BiGeAsO₆ (P312); r²SCAN, with polar phonons by Feynman's polaron; mp* (large electron polaron): 0.606 m0; effective mass of the large hole polaron: 0.904 m0
palladium bromide (PdBr₂) (C2/c); r²SCAN+rVV10; crystallographic density Dx: 5.50 g/cm3; energy relative to competing phases: 21 meV atom⁻¹; atomisation energy per atom: 2.85 eV/atom; vs experiment: PdBr2 (P21/c): density = 5.17 g/cm³ (289 K), cohesive energy = 2.47 eV per atom (heats of formation)
B2SO6 (I-42d); DFT (r2SCAN); net spin moment: 0.00 μ_B/atom
Ge(OH)F (P2₁2₁2₁); the Bethe-Salpeter equation (on r²SCAN's bands); BSE binding energy of the lowest singlet exciton: 0.742 eV; first bright exciton energy above S1: 0.000 meV; E(first non-dark singlet) − E(S1): 0.000 meV; first bright exciton's total oscillator strength: 2.91 per nm³; polarization-maximized oscillator strength of the lowest bright excitonic transition: 8.7 per nm³; singlet–triplet energy gap ΔEST: 791.5 meV
MgBeSe2 (P3m1); DFT (PBEsol); average volume per atom: 21.3 A^3/atom
CaBe2N2 (I4/mcm); r²SCANh; calculated minimum vertical gap between the valence and conduction bands: 3.73 eV; crystallographic density Dx: 2.74 g/cm3; energy relative to competing phases: -95 meV atom⁻¹
α′-Ag₃In; WC (remark: doubtful); near-Fermi-level density of states (DOS, window half-width ≈ 0.2 eV): 0.299 states/eV per atom
W (Im3̄m), +2% biaxial strain in the (111) plane, other dimensions held; GFN1-xTB (tight binding); energy relative to the unstrained structure: 26.22 meV atom⁻¹; avg. in-plane stress (+ = tension): 11.28 GPa
cubic ReO₃, wavelength: 633, thickness: 10; r²SCAN, from the optical spectrum; intraband plasma frequency: 5.88 eV; vs experiment: plasma energy = 5.5 eV
A15 V₃Sb; PET-OMAD-S (machine-learned potential); longitudinal sound velocity vl (polycrystalline): 6.063 km/s; polycrystalline transverse sound velocity: 3.274 km/s; Debye temperature from elastic constants: 446.7 K
ordered In₀.₅Al₀.₅N (P3m1); PBE+D3; mh* (harmonic average over directions): 0.404 m0
B₂S₃ (R3̄c); DFT (r2SCAN); net spin moment: 0.00 μ_B/atom
Pd-Cu-Sn compound Pd₂CuSn (I4/mmm); DFT (r2SCAN); net spin moment: 0.00 μ_B/atom
Nb2AlC MAX phase (P63/mmc), -4.5% biaxial strain in the (10-10) plane; DFT (PBEsol); average volume per atom: 13.5 A^3/atom
LaLuSeS₂ (Cmc2₁); hybrid DFT (HSE06); calculated band gap: 1.38 eV
TaV3H4 (C2/m); DFT (PBEsol); crystallographic density Dx: 8.43 g/cm3; DOS at EF: 0.33 per eV per atom
SiGe (Cm); revPBE; calculated widest DOS gap near the Fermi level EF: 0.641 eV; calculated E_LUMO − E_HOMO: 0.641 eV; vs experiment: Si0.5Ge0.5 (alloy, amorphous): optical gap = 1.45 eV (film, hydrogenated a-Si,Ge:H, about 50 at.% Ge, glow discharge, Tauc plot)
ZrSiC₂ (P6₃mc); SCAN; calculated minimum direct band gap: 0.993 eV
Y₂(SO₄)₃ (C222); DFT (r2SCAN); ion-clamped dielectric constant: 2.54; lowest optical phonon frequency at Γ: 32 1/cm; max. Gamma-point phonon frequency (incl. LO/TO splitting): 1243 1/cm
Hf₂TiSiO₈ (I4̄m2); DFT (PBE); static k value: 18.1
Mg-Ni compound MgNi₂ (P6₃/mmc); DFT (r2SCAN); formation enthalpy: -0.16 eV/atom; vs experiment: MgNi2 (MgNi2 type (C36), P63/mmc): formation enthalpy = -55.3 kJ/mol (298 K)
cadmium tin sulfide (CdSnS₂) (R3m), 2D sheet, 1 layer; PBE+D3(BJ); cleaving energy: 0.35 J/m²
magnesium chromium oxide (MgCr₂O₄) (I4₁/amd), neutral H interstitial, 28-atom cell; DFT (r2SCAN); total spin magnetic moment of the cell: 1 μ_B; highest spin moment of any atom: 3.482 μ_B
CuBr (I4/m); r²SCAN+D4; net spin moment: 0.00 μ_B/atom
tetragonal Pt₂Si; isotropic Eliashberg theory in PBEsol; superconducting critical temperature Tc from the isotropic Eliashberg equations: 0.0 K
Pb₅Br₄F₆ (I4/mmm); DFT (r2SCAN); formation enthalpy: -2.00 eV/atom
yavapaiite-type BaGe(PO₄)₂; hybrid DFT (HSE06); net spin moment: 0.00 μ_B/atom
cassiterite (SnO₂); rigid-ion Morse (force field); lowest Γ-point phonon frequency excluding acoustic modes (imaginary reported as negative): 171.4 1/cm
Zn₂AlSbN₄ (Pmn2₁); hybrid DFT (HSE06); calculated band gap: 2.26 eV
SnSb₂Te₄ (R3̄m), 2D sheet, 1 layer; DFT (LDA); cleaving energy: 0.29 J/m²
ordered Mg₀.₇₅Cd₀.₂₅ (P6₃/mmc); DFT (r2SCAN); smallest unscreened plasma frequency for any polarisation direction: 5.65 eV; plasma frequency maximized over polarization directions: 6.14 eV; root mean square Fermi velocity: 9.87 10⁵ m/s; ρλ product: 14.3 10⁻¹⁶ Ω m²; ρλ along the best axis: 13.9 10⁻¹⁶ Ω m²; ρλ figure of merit along the least favorable axis: 15.3 10⁻¹⁶ Ω m²
copper palladium oxide (CuPd₄O₅) (Pm); DFT (r2SCAN); crystallographic density Dx: 7.77 g/cm3; energy relative to competing phases: 15 meV atom⁻¹; atomisation energy per atom: 4.07 eV/atom; DOS at EF: 0.20 per eV per atom